First-principles data

MACE-MPA-0 (machine-learned potential) gives Sb2B3N5 (I-4m2) a V/N of 9.7 Å^3/atom.
r2SCAN meta-GGA gives Mg5Ca (P6/mmm) an abs. cross section per particle volume (small sphere in water, 400–700 nm) of 13 μm²/μm³ and an abs. cross section per particle volume (small sphere in water, 700–1350 nm) of 3.4 μm²/μm³.
Experiment gives unstrained RuB2 (Pmmn) a band gap of 0 eV (a metal, no gap). r2SCAN meta-GGA gives RuB2 (Pmmn) ((100)-plane biaxial strain: -0.5%) a theoretical E_gap of 0.00 eV.
r2SCAN meta-GGA predicts that Zn2Ag4Sr (I4/mmm) has a density of states at the Fermi level of 0.34 per eV per atom.
r²SCAN+rVV10 with HSE06 band edges predicts that a vertical PtSeTe/MoSSe heterostructure of monolayers (remark: this method failed a lab check: barrier for holes) has a band offset VBM(MoSSe) − VBM(PtSeTe) of -0.711 eV.
r2SCAN meta-GGA predicts that Al2InScN4 (C2/m) (pressure: 6 GPa) has a min. optical phonon freq. at Γ (imag. as negative) of 175.0 1/cm, a mean κ_lat (T = 300 K) of 16.35 W/m·K and a directionally averaged lattice thermal conductivity at 300 K without isotope scattering of 16.37 W/m·K.
r²SCAN + SOC predicts that Pt3PdRu2 (P4/mmm) has a spin contribution to the magnetization of 0.23 T.
HSE06 with r²SCAN's spin-orbit shift gives a vertical MoTeSe/W0.75Mo0.25S2 heterostructure of monolayers a theoretical band gap of W0.75Mo0.25S2 of 2.048 eV and a theoretical band gap of MoTeSe of 1.592 eV.
In experiments on Na2S (Fm-3m), the cohesive energy is 2.94 eV per atom (heats of formation) and the density is 1.856 g/cm³ (293 K). r2SCAN meta-GGA predicts that antifluorite Na2S (Fm-3m) has a distance to the convex hull of 0.0 meV per atom, a cohesive energy (E_coh) of 2.98 eV/atom and a theoretical density of 1.88 g cm⁻³.
HSE06 hybrid DFT predicts that a Ni_Co center (site 4 of 4) in Co2Ir (P-3m1) (doped with 12.5% nickel) (remark: not the ground state) has a total spin magnetic moment of the cell of 17.38 μB.
r2SCAN meta-GGA gives Rh5Ti2Ge (Pbam) an ε″ (interband, 3 eV) of 35 and an ε″ (interband, 5 eV) of 9.7.
r2SCAN meta-GGA gives AlMg2Sc (Pmmm) a (ρλ)_max (worst transport axis) of 19.8 ×10⁻¹⁶ Ω m².
r²SCAN+U predicts that FeMnFrF6 (Imma) has a mean Bader atomic volume of francium of 42.7 Å³, a mean Bader atomic volume of manganese of 9.6 Å³, a mean Bader atomic volume of iron of 7.2 Å³ and a mean Bader atomic volume of fluorine of 15.2 Å³.
r²SCAN + SOC gives holes in Mg2Si (Pnma) (remark: The undoped crystal's own electrons and holes change the coefficient by 10 μV/K or more up to 10²¹ per cm³ at 300 K, up to 10²¹ at 600 K and up to 10²¹ at 900 K, and the second set's often at heavier doping and lower temperature too. Those values hang on the overlap, and on giving electrons and holes the same relaxation time. r2SCAN can close a real gap) a Seebeck coefficient at 900 K and a carrier concentration of 1e+18 cm⁻³ of 10 uV/K, a Seebeck coefficient at 900 K and a carrier concentration of 1e+19 cm⁻³ of 10 uV/K, a Seebeck coefficient at 900 K and a carrier concentration of 1e+20 cm⁻³ of 14 uV/K and a Seebeck coefficient at 900 K and a carrier concentration of 1e+21 cm⁻³ of 35 uV/K.
r²SCAN, of the electrons alone, at long wavelengths predicts that TiSi2O6 (C2) has a birefringence of 0.103 and a n of 1.664.
HSE06 hybrid DFT predicts that Zn4MgSe3Te2 (R3m) ((0001)-plane biaxial strain: +1%) (remark: without LO-TO splitting) has a maximum zone-center phonon frequency (no LO-TO splitting) of 306 1/cm.
r²SCAN + SOC gives holes in AlInSr2S5 (Cmc21) a Seebeck coefficient at 900 K and a carrier concentration of 1e+18 cm⁻³ of 807 uV/K, a Seebeck coefficient at 900 K and a carrier concentration of 1e+19 cm⁻³ of 609 uV/K, a Seebeck coefficient at 900 K and a carrier concentration of 1e+20 cm⁻³ of 412 uV/K and a Seebeck coefficient at 900 K and a carrier concentration of 1e+21 cm⁻³ of 222 uV/K.
r²SCAN+rVV10 predicts that AgAtCl5 (P-1) has an EFG tensor eigenvalue V_zz for At of -390 ×10²¹ V/m² and an asymmetry parameter η of the At EFG tensor of 0.02.
HSE06 + SOC predicts that electrons in Zn4OS3 (P-43m) has a Seebeck coefficient at 300 K and a carrier concentration of 1e+18 cm⁻³ of -300 uV/K, a Seebeck coefficient at 300 K and a carrier concentration of 1e+19 cm⁻³ of -126 uV/K and a Seebeck coefficient at 300 K and a carrier concentration of 1e+20 cm⁻³ of -34 uV/K.
r2SCAN meta-GGA predicts that Ni4MgP2 (R-3m) has a density of states at the Fermi level of 0.54 per eV per atom.
r²SCAN+rVV10 gives InBr2 (Pnna) an electron band mass of 0.71 mₑ.
r2SCAN meta-GGA predicts that AlMg2NaF8 (Cmmm) has an electron effective mass along c of 0.54 mₑ, an electron effective mass along [100] of 0.55 mₑ and a b-axis electron effective mass of 0.56 mₑ.
r²SCAN+rVV10 gives Na(H2SO4)3(HSO4) (P1) a B/G ratio of 1.84, a longitudinal elastic wave velocity (v_l) of 3.98 km/s, a S-wave velocity V_S of 2.24 km/s, an average acoustic velocity of 2.49 km/s, a characteristic Debye temperature Θ of 335 K and a minimum lattice thermal conductivity κ_min of 0.96 W/m·K.
r2SCAN meta-GGA predicts that Bi2CuSnS5 (Cmc21) has a V/N of 23.1 Å^3/atom.